DFT results

* Cs2BaTlSb2 in Pmc21: r²SCAN+rVV10 V/N 41 A^3/atom
* BaSrPbF6 in Imm2, +1% uniaxial strain along [100]: r2SCAN V/N 18 A^3/atom
* SnSr2GeP4 in I-4, tetragonal: HSE06 V/N 26 A^3/atom
* Sc3YP4 in Cmmm, orthorhombic: r²SCAN+rVV10 V/N 20 A^3/atom
* In3PtPdTi3 in P-6, hexagonal: r2SCAN V/N 18 A^3/atom
* Sn4Ni5Cu3Zr4 in P-43m, cubic: PBEsol V/N 15 A^3/atom
* SnCaSr in P6_3/mmc, hexagonal: r2SCAN V/N 33 A^3/atom; vs measured: SnCaSr (Pnma): volume = 35.12 Å³/atom (diffraction)
* Al2Cu2Sr in I4/mmm, tetragonal: r2SCAN V/N 19 A^3/atom
* Cu16Mg6Si7 in Fm-3m, cubic: r2SCAN V/N 13 A^3/atom; vs measured: volume = 13.63 Å³/atom (diffraction)
* VSc4Cs7S12 in P3m1, trigonal: HSE06 V/N 29 A^3/atom
* CaB2C6 in Cccm, orthorhombic: r2SCAN V/N 12 A^3/atom
* Y3IrAl3Ge2 in P-62m: r2SCAN V/N 20 A^3/atom
* AlNiCo2Ti2 in P2/m, monoclinic: SevenNet-l3i5 (machine-learned potential) (remark: doubtful: it relaxed to a cell whose proportions differ from the given one's by over 8%) V/N 13 A^3/atom
* L12 trinickel silicide: r2SCAN V/N 10 A^3/atom
* Pt3RhW2 in Pmm2, orthorhombic: r2SCAN V/N 15 A^3/atom
* ordered In0.5Ga0.5S in P3m1, trigonal: LDA V/N 23 A^3/atom
* In4PN2Sb in P-4m2, tetragonal: optB88-vdW V/N 23 A^3/atom
* Zn4Li3NaF12 in Im-3, cubic: r2SCAN V/N 11 A^3/atom
* Ti3Si4 in Cmcm: r2SCAN V/N 15 A^3/atom
* MgCd3O4 in Pmmm, +3% biaxial strain in the (001) plane: r2SCAN V/N 13 A^3/atom
* Rh2Si2Se in P2/m, monoclinic: r²SCAN+rVV10 V/N 17 A^3/atom
* ScIn2Al in P4/mmm: r2SCAN V/N 21 A^3/atom
* Ga2Os3As5 in I-43m, cubic: r2SCAN V/N 17 A^3/atom
* Tc2Fe2Zn2O9 in P-3c1, trigonal: r2SCAN V/N 10 A^3/atom
* BiPo2Te3 in Cmcm, orthorhombic: r²SCAN+rVV10 V/N 34 A^3/atom
* ZrV2Al2 in P4/mbm: vdW-DF2 V/N 17 A^3/atom
* Li2MgSe2 in R3m: r²SCAN+rVV10 V/N 22 A^3/atom
* ZrPaCrO6 in P-31c, trigonal: r²SCAN+U V/N 12 A^3/atom
* Cr2Si in Pmmn, orthorhombic: r²SCAN+rVV10 V/N 12 A^3/atom
* Mn6ZnGeN2 in P4/mmm: r2SCAN (remark: doubtful) V/N 13 A^3/atom
* Fr2AuScBr2Cl4 in I4/mmm: r²SCAN+SOC V/N 33 A^3/atom
* Ru3WZr2Si3 in Amm2, orthorhombic, -3% biaxial strain parallel to (001): r2SCAN V/N 15 A^3/atom